Computed values

tetragonal SrLiSeF (P4/nmm)
functional: PET-MAD-S 1.6 (machine-learned potential)
shear modulus (Hill average): 26.28 GPa
Young's modulus (Hill average): 66.09 GPa
elastic constant C11: 101.3 GPa
elastic constant C12: 16.79 GPa
elastic constant C13: 33.58 GPa
elastic constant C33: 51.10 GPa

rhombohedral C₂Si₃Ge₅ (R3m)
functional: DFT-PBEsol
shear modulus (Hill average): 57.72 GPa
Young's modulus (Hill average): 143.9 GPa
elastic constant C11: 159.1 GPa
elastic constant C12: 55.15 GPa
elastic constant C13: 50.15 GPa
elastic constant C33: 235.0 GPa

monoclinic Zn₂CdC₃N₆ (C2/m)
functional: PET-OMat-S (machine-learned potential)
shear modulus (Hill average): 28.58 GPa
Young's modulus (Hill average): 77.94 GPa
highest zone-centre vibration of the computed cell: 2042 cm⁻¹
energy of mixing from CdCN2 and ZnCN2 in the R-3m structure: 8.149 meV/atom
Poisson's ratio (Hill average): 0.363
longitudinal speed of sound in a polycrystal: 5.612 km/s

tetragonal Gd₄Fe₃CoSi₄ (I4̄2m)
functional: PET-OMat-S (machine-learned potential)
shear modulus (Hill average): 43.13 GPa
Young's modulus (Hill average): 103.3 GPa
elastic constant C11: 188.7 GPa
elastic constant C12: 10.26 GPa
elastic constant C13: 33.79 GPa
elastic constant C33: 52.84 GPa

Sn2CAs4 (Aea2)
functional: PET-OMat-S (machine-learned potential)
shear modulus (Hill average): 4.82 GPa
Young's modulus (Hill average): 13.40 GPa
Poisson's ratio (Hill average): 0.390
longitudinal speed of sound in a polycrystal: 2.422 km/s
transverse speed of sound in a polycrystal: 1.029 km/s
elastic Debye temperature: 113.2 K

Sr4S3Se (Pm-3m)
functional: PET-OMAD-S (machine-learned potential)
shear modulus (Hill average): 30.76 GPa
Young's modulus (Hill average): 76.13 GPa
elastic constant C11: 112.2 GPa
elastic constant C12: 16.40 GPa
elastic constant C44: 22.69 GPa
Poisson's ratio (Hill average): 0.237

orthorhombic gallium orthoniobate (Cmcm)
functional: MACE-MPA-0 (machine-learned potential)
shear modulus (Hill average): 37.78 GPa
Young's modulus (Hill average): 97.08 GPa
Poisson's ratio (Hill average): 0.285
longitudinal speed of sound in a polycrystal: 5.172 km/s
transverse speed of sound in a polycrystal: 2.837 km/s
elastic Debye temperature: 396.8 K

tetragonal Ba₂Y₂Li₃Ag (I4mm)
functional: SevenNet-l3i5 (machine-learned potential)
remark: doubtful: it relaxed to a cell whose proportions differ from the given one's by over 8%
shear modulus (Hill average): 6.53 GPa
Young's modulus (Hill average): 17.73 GPa
highest zone-centre vibration of the computed cell: 278.5 cm⁻¹
energy of mixing from BaYAg2 and BaYLi2 in the P4/mmm structure: -13.63 meV/atom
Poisson's ratio (Hill average): 0.358
longitudinal speed of sound in a polycrystal: 2.815 km/s

tetragonal In₂Ga₂PSb₃ (P4̄m2)
functional: DFT-r2SCAN
shear modulus (Hill average): 30.12 GPa
Young's modulus (Hill average): 75.98 GPa
elastic constant C11: 98.76 GPa
elastic constant C12: 21.43 GPa
elastic constant C13: 38.93 GPa
elastic constant C33: 81.27 GPa

orthorhombic GdRuPd (Imma)
functional: PET-OMat-S (machine-learned potential)
shear modulus (Hill average): 53.93 GPa
Young's modulus (Hill average): 143.9 GPa
highest zone-centre vibration of the computed cell: 248.1 cm⁻¹
Poisson's ratio (Hill average): 0.334
longitudinal speed of sound in a polycrystal: 4.458 km/s
transverse speed of sound in a polycrystal: 2.226 km/s

orthorhombic PbSiGe₂ (Pmm2)
functional: MACE-MPA-0 (machine-learned potential)
shear modulus (Hill average): 17.68 GPa
Young's modulus (Hill average): 47.16 GPa
Poisson's ratio (Hill average): 0.334
longitudinal speed of sound in a polycrystal: 3.446 km/s
transverse speed of sound in a polycrystal: 1.721 km/s
elastic Debye temperature: 192.9 K

tetragonal In₂GaBN₄ (I4̄2m)
functional: DFT-PBEsol
shear modulus (Hill average): 93.84 GPa
Young's modulus (Hill average): 240.9 GPa
elastic constant C11: 261.3 GPa
elastic constant C12: 139.0 GPa
elastic constant C13: 145.4 GPa

trigonal Na₂ThAs₂ (P3̄m1), using the Na₂ThP₂ cell parameters
functional: DFT-PBEsol
shear modulus (Hill average): 29.93 GPa
Young's modulus (Hill average): 77.78 GPa
elastic constant C11: 114.5 GPa
elastic constant C12: 45.79 GPa
elastic constant C13: 45.52 GPa

Ag5BiF8 (C2/m)
functional: DFT-r2SCAN
shear modulus (Hill average): 6.01 GPa
Young's modulus (Hill average): 17.16 GPa
Poisson's ratio (Hill average): 0.428
longitudinal speed of sound in a polycrystal: 2.684 km/s
transverse speed of sound in a polycrystal: 0.954 km/s

tetragonal ScPdGaAl₄ (P4/mmm)
functional: PET-MAD-S 1.6 (machine-learned potential)
shear modulus (Hill average): 53.30 GPa
Young's modulus (Hill average): 132.9 GPa
elastic constant C11: 190.8 GPa
elastic constant C12: 21.82 GPa
elastic constant C13: 53.51 GPa
elastic constant C33: 147.5 GPa

tetragonal MgAl₂Se₄ (I4̄2m)
functional: DFT-r2SCAN
shear modulus (Hill average): 20.87 GPa
Young's modulus (Hill average): 53.61 GPa
elastic constant C11: 63.75 GPa
elastic constant C12: 46.98 GPa
elastic constant C13: 26.15 GPa

orthorhombic Cd₃ZnSe₂Te₂ (Amm2)
functional: Stillinger-Weber (force field)
shear modulus (Hill average): 25.24 GPa
Young's modulus (Hill average): 65.15 GPa
Poisson's ratio (Hill average): 0.291
longitudinal speed of sound in a polycrystal: 3.848 km/s
transverse speed of sound in a polycrystal: 2.090 km/s
elastic Debye temperature: 225.2 K

hexagonal HfWS₂Te₂ (P6̄m2)
functional: vdW-DF2
shear modulus (Hill average): 17.23 GPa
Young's modulus (Hill average): 44.27 GPa
elastic constant C11: 115.9 GPa
elastic constant C12: 36.94 GPa
elastic constant C13: 8.82 GPa
elastic constant C33: 33.71 GPa

Mn2Pd2Ni3 (C2/m)
functional: PET-OMat-S (machine-learned potential)
shear modulus (Hill average): 55.71 GPa
Young's modulus (Hill average): 148.1 GPa
Poisson's ratio (Hill average): 0.329
longitudinal speed of sound in a polycrystal: 4.902 km/s
transverse speed of sound in a polycrystal: 2.476 km/s
elastic Debye temperature: 351.3 K

trigonal Mg₂Y₃In (P3̄m1)
functional: PET-OMAD-S (machine-learned potential)
shear modulus (Hill average): 20.47 GPa
Young's modulus (Hill average): 53.51 GPa
elastic constant C11: 92.43 GPa
elastic constant C12: 29.83 GPa
elastic constant C13: 16.96 GPa
elastic constant C33: 104.3 GPa

WC (P63/mmc)
functional: PET-MAD-S 1.6 (machine-learned potential)
shear modulus (Hill average): 273.8 GPa
Young's modulus (Hill average): 656.4 GPa
energy relative to the WC type structure: 230.0 meV/atom
Poisson's ratio (Hill average): 0.199
longitudinal speed of sound in a polycrystal: 6.865 km/s
transverse speed of sound in a polycrystal: 4.210 km/s
experiment: WC (P-6m2): shear modulus = 304 GPa (polycrystal, ultrasonic velocities to 14 GPa), Young's modulus = 700 GPa (single crystal, whisker, along its axis), Poisson's ratio = 0.194, longitudinal speed of sound = 7.04 km/s (ceramic, hot-pressed, 2.8 wt% W2C, about 1% porosity), transverse speed of sound = 4.3 km/s (ceramic, hot-pressed, 2.8 wt% W2C, about 1% porosity)

Ga2AlN2P (Cm)
functional: DFT-PBEsol
shear modulus (Hill average): 80.37 GPa
Young's modulus (Hill average): 202.8 GPa
Poisson's ratio (Hill average): 0.262
Vickers hardness (empirical estimate): 12.13 GPa
longitudinal speed of sound in a polycrystal: 7.364 km/s

orthorhombic InGaAlP₃ (Pmm2)
functional: GFN1-xTB (tight binding)
shear modulus (Hill average): 33.09 GPa
Young's modulus (Hill average): 86.08 GPa
Poisson's ratio (Hill average): 0.301
Vickers hardness (empirical estimate): 4.996 GPa
longitudinal speed of sound in a polycrystal: 5.644 km/s
transverse speed of sound in a polycrystal: 3.012 km/s

cubic TiTaWGa (F4̄3m)
functional: DFT-PBEsol
shear modulus (Hill average): 55.17 GPa
Young's modulus (Hill average): 151.3 GPa
elastic constant C11: 227.7 GPa
elastic constant C12: 178.6 GPa
elastic constant C44: 94.08 GPa
Poisson's ratio (Hill average): 0.371

MgZnBe2Se4 (I-4)
functional: PET-MAD-S 1.6+D3(BJ) (machine-learned potential)
shear modulus (Hill average): 34.94 GPa
Young's modulus (Hill average): 89.04 GPa
highest zone-centre vibration of the computed cell: 519.0 cm⁻¹
energy of mixing from MgBeSe2 and ZnBeSe2 in the I-42d structure: 7.021 meV/atom
Poisson's ratio (Hill average): 0.274
longitudinal speed of sound in a polycrystal: 5.077 km/s

tetragonal MnMo₇ (P4/mmm)
functional: PET-OMat-S (machine-learned potential)
shear modulus (Hill average): 100.7 GPa
Young's modulus (Hill average): 262.2 GPa
elastic constant C11: 351.7 GPa
elastic constant C12: 171.0 GPa
elastic constant C13: 139.2 GPa
elastic constant C33: 383.3 GPa

cubic MnAu₂Ga (Fm3̄m)
functional: MACE-MPA-0 (machine-learned potential)
shear modulus (Hill average): 15.88 GPa
Young's modulus (Hill average): 45.59 GPa
elastic constant C11: 122.0 GPa
elastic constant C12: 115.6 GPa
elastic constant C44: 38.99 GPa
Poisson's ratio (Hill average): 0.435

cubic MgNbFeAl (F4̄3m)
functional: DFT-PBEsol
shear modulus (Hill average): 64.17 GPa
Young's modulus (Hill average): 168.4 GPa
elastic constant C11: 210.0 GPa
elastic constant C12: 119.2 GPa
elastic constant C44: 80.90 GPa

orthorhombic Cd₅S₂Se₂Te (Imm2)
functional: DFT-PBEsol
shear modulus (Hill average): 15.62 GPa
Young's modulus (Hill average): 42.66 GPa
Poisson's ratio (Hill average): 0.365
longitudinal speed of sound in a polycrystal: 3.678 km/s
transverse speed of sound in a polycrystal: 1.694 km/s

NiAs2 (C2/c)
functional: PET-OMAD-S (machine-learned potential)
shear modulus (Hill average): 44.23 GPa
Young's modulus (Hill average): 112.6 GPa
Poisson's ratio (Hill average): 0.273
longitudinal speed of sound in a polycrystal: 4.578 km/s
transverse speed of sound in a polycrystal: 2.558 km/s
elastic Debye temperature: 329.2 K

tetragonal In₄GaAs₅ (I4̄)
functional: DFT-PBEsol
shear modulus (Hill average): 28.74 GPa
Young's modulus (Hill average): 73.99 GPa
elastic constant C11: 90.01 GPa
elastic constant C12: 38.35 GPa
elastic constant C13: 45.26 GPa
elastic constant C33: 83.62 GPa

monoclinic copper(II) diphosphate (P2₁/c)
functional: PET-OMat-S (machine-learned potential)
shear modulus (Hill average): 42.87 GPa
Young's modulus (Hill average): 111.2 GPa
Poisson's ratio (Hill average): 0.297
longitudinal speed of sound in a polycrystal: 6.079 km/s
transverse speed of sound in a polycrystal: 3.267 km/s
elastic Debye temperature: 483.7 K